Calculated properties

NbV3Ru4 (P4/mmm) by r2SCAN => net magnetic moment 0.00 μB/atom
orthorhombic PbSi₃CGe₃ (Pmm2), (100) biaxial strain, ε = +2.4% by PBEsol => lowest optical phonon at the zone centre (negative if imaginary) 75.97 cm⁻¹
tetragonal LaCoRhSi₂ (I-4m2) by r2SCAN => plasma frequency 3.56 eV, rms Fermi velocity 3.94 ×10⁵ m/s, resistivity times mean free path 16.1 ×10⁻¹⁶ Ω m², lowest plasma frequency 3.28 eV, highest plasma frequency 4.05 eV, resistivity times mean free path along best axis 13.0 ×10⁻¹⁶ Ω m²
YSiSe3 (P21/c) by r2SCAN+SOC => r2SCAN gap with the coupling 2.21 eV
rhombohedral KCeON (R3m) by r2SCAN shifted to the HSE06 gap => refractive index at long wavelengths 2.23, electronic permittivity 4.95, refractive index at 589 nm 2.38, birefringence at long wavelengths 0.334, birefringence at 589 nm 0.434, Abbe number 9.0
orthorhombic TlTiWO₅F (Ima2) by r2SCAN => distance to the next valence band 0.00 eV
MnAl2I6Br2 (C2/m) by r2SCAN+U+rVV10 => distance to the next valence band of its spin 0.09 eV
triclinic NbSbF₁₀ (P-1), (010)-oriented surface, terminated by F over F and F, from the bulk band edges by r2SCAN+rVV10 => surface ionization energy 10.90 eV
Pd4Pt3 (C2/m) by r2SCAN => plasma frequency 5.21 eV, rms Fermi velocity 3.56 ×10⁵ m/s, resistivity times mean free path 7.43 ×10⁻¹⁶ Ω m², lowest plasma frequency 4.29 eV, highest plasma frequency 6.47 eV, resistivity times mean free path along best axis 5.49 ×10⁻¹⁶ Ω m²
orthorhombic CaLaCuTeSe₂ (Cmcm) by r2SCAN+rVV10 => mean Bader basin volume (Ca) 15.0 Å³, mean Bader basin volume (La) 21.9 Å³, mean Bader basin volume (Cu) 15.5 Å³, mean Bader basin volume (Te) 40.7 Å³, mean Bader basin volume (Se) 35.5 Å³
orthorhombic HgSO₄·H₂O (Pna2₁), (100)-oriented surface by r2SCAN+rVV10 => surface energy 0.48 J/m2
orthorhombic iron tetraboride (Immm) by r2SCAN => nearest neighbours (B–B) 1.68 Å, nearest neighbours (Fe–B) 2.03 Å
rhombohedral Tl₃BaCdTa₃O₁₄ (R-3m) by r2SCAN+rVV10 => net magnetic moment 0.00 μB/atom
tetragonal Fe₂Ir₉Cu (P4/mmm) by r2SCAN+SOC => orbital moments (spins along c, Cu) -0.003 μB, orbital moments (spins along a, Cu) -0.001 μB
orthorhombic La₂Rh₂Zn (Immm) by r2SCAN => field gradient Vzz (Zn) 9.82 ×10²¹ V/m², field gradient's asymmetry (Zn) 0.43, quadrupole coupling size (Zn) 29.0 MHz, highest NQR line (Zn) 8.40 MHz
(Ta₂O₅)₀.₄₄₉(SiO₂)₀.₅₅₁ glass by r2SCAN+rVV10 (remark: a learned potential made the glass) => Cahill-Pohl minimum thermal conductivity at 300 K 0.77 W/(m K), Cahill-Pohl minimum thermal conductivity at high temperature 0.82 W/(m K), longitudinal speed of sound 4.04 km/s, transverse speed of sound 2.34 km/s
α-quartz silica (P3₂21), C_Si-Va_Si associate by PBE0 (remark: the host may rearrange around C_Si–v_Si(-1); C_Si–v_Si(-2) has rearranged away from the named sites; the host may rearrange around C_Si–v_Si(-2); C_Si–v_Si(-2) may not be converged; C_Si–v_Si can rearrange into a lower defect) => transition level above valence band (-1/-2) 4.42 eV
monoclinic Pd₂GeO₆ (C2/m), free carriers (electrons) by r2SCAN+SOC => Seebeck coefficient at 300 K (doping 1e+18 per cm³) -509 μV/K, Seebeck coefficient at 300 K (doping 1e+19 per cm³) -314 μV/K, Seebeck coefficient at 300 K (doping 1e+20 per cm³) -142 μV/K, Seebeck coefficient at 300 K (doping 1e+21 per cm³) -68 μV/K
CuAsO4 (C2/m), at 600 K by r2SCAN+rVV10 => cubic forces at classical thermal displacements percent of harmonic 18, four phonon percent of heat carrying phonons scattering 10, tunnelling percent of conductivity 2
monoclinic Co₂P₅O₁₆ (P2/c) by r2SCAN+U => energy above hull 58 meV/atom, density 3.02 g/cm³
orthorhombic BeB₂C₂ (Pmmn) by r2SCAN (remark: without LO-TO splitting) => highest zone-center phonon frequency 1271 cm-1
monoclinic Cs₂KPuCl₆ (P2₁/c) by r2SCAN+U => mean Bader charge (Cs) 0.89 e, mean Bader charge (K) 0.86 e, mean Bader charge (Pu) 2.06 e, mean Bader charge (Cl) -0.78 e
Ba2Sn2Bi (Cmmm) by r2SCAN+rVV10 => energy of the cheapest swap of two unlike atoms 0.67 eV
monoclinic Sr₂ZnTeO₆ (P2₁/c) by HSE06 => calculated band gap 3.50 eV; vs experiment: Sr2ZnTeO6 (C2/m): band gap 4.14 eV (powder, 298 K, diffuse reflectance)